Niobium
Electron affinity: 0.92 eV

Molybdenum
Electron affinity: 0.75 eV

Ruthenium
Electron affinity: 1.05 eV

Rhodium
Electron affinity: 1.14 eV

Palladium
Electron affinity: 0.56 eV

Silver
Electron affinity: 1.30 eV

Cadmium
Electron affinity: no stable anion

Indium
Electron affinity: 0.38 eV

Tin
Electron affinity: 1.11 eV

Antimony
Electron affinity: 1.05 eV